zinc(II) oxide, Na_i; r2SCAN with HSE06 band edges; transition level below conduction band (+1/0): 0.03 eV
amorphous Fe62B31C7; DFT (r2SCAN) (remark: a learned potential made the glass); harmonic heat capacity (100 K): 0.224 J/(g K); harmonic heat capacity (150 K): 0.340 J/(g K); harmonic heat capacity (200 K): 0.420 J/(g K); harmonic heat capacity (250 K): 0.475 J/(g K); harmonic heat capacity (300 K): 0.514 J/(g K); harmonic heat capacity (400 K): 0.562 J/(g K)
orthorhombic BaFe2Se3 (Pnma, orthorhombic); PBE0; calculated band gap: 2.68 eV; vs measured: band gap = 0.25 eV (single crystal, 300 K, optical conductivity onset from reflectivity)
monoclinic Ag3OsF8 (P2, monoclinic); r2SCAN+rVV10; hole mass (at 11° from the normal to the ab plane): 0.81 m_e; hole mass (at 11° from a): 0.94 m_e
orthorhombic AgPtPS2 (Cmc21, orthorhombic); hybrid DFT (HSE06); calculated least direct gap: 1.30 eV; calculated band gap with spin-orbit coupling: 0.94 eV
monoclinic ordered Sc0.125Ga0.875N (Cm, monoclinic), H_i; DD-RSH-CAM; transition level above valence band (+1/-1): 3.43 eV; transition level below conduction band (+1/-1): 0.33 eV
cubic Mg4P6As12S (I-43m, cubic); MACE-MPA-0 (machine-learned potential); lowest optical phonon at the zone centre (negative if imaginary): -25.82 cm⁻¹
tetragonal NbSiSb (P4/nmm, tetragonal); hybrid DFT (HSE06) (remark: doubtful: it includes the strain energy of another functional's geometry); formation energy: -0.54 eV/atom
Pd2InAl (P4/mmm); DFT (r2SCAN); lowest optical phonon at the zone centre (negative if imaginary): 86.91 cm⁻¹
Ge₄Te₃Se (R3m), Ge-site Tb, 9b position, fractional coordinates 0.16, 0.84, 0.33, optimal growth conditions for forming the defect; r2SCAN+rVV10 with HSE06 band edges; formation energy with Fermi level in mid gap: 0.79 eV
tetragonal La2Ni3AgSi4 (P-4m2, tetragonal), neutral Va_Ni (4-fold site), 30-atom supercell, referenced to the pure elements; PET-OMat-S (machine-learned potential); formation energy: 1.28 eV
tetragonal YCu2AlGe (I4mm, tetragonal); DFT (r2SCAN); bulk modulus: 105 GPa
monoclinic Ba2Ru3O10 (C2/m, monoclinic); DFT (r2SCAN); rms displacement along one axis at 298 K (Ba): 0.089 Å; rms displacement along one axis at 298 K (Ru): 0.063 Å; rms displacement along one axis at 298 K (O): 0.092 Å
triclinic ordered ReSe0.5S1.5 (P-1, triclinic); r2SCAN+rVV10; volume: 19.1 Å³/atom
YCu3(OH)6Cl3 (P-3m1); DFT (r2SCAN); net magnetic moment: 0.00 μB/atom
tetragonal Ca4In2N (I41/amd, tetragonal); DFT (r2SCAN); unscreened plasma energy of free electrons: 2.58 eV; least unscreened plasma energy over polarisations: 1.49 eV; lowest plasmon: 10.49 eV; sunlight absorbed by an opaque piece: 55 %; daylight through a 10 nm film: 30 %; width of hyperbolic range: 0.17 eV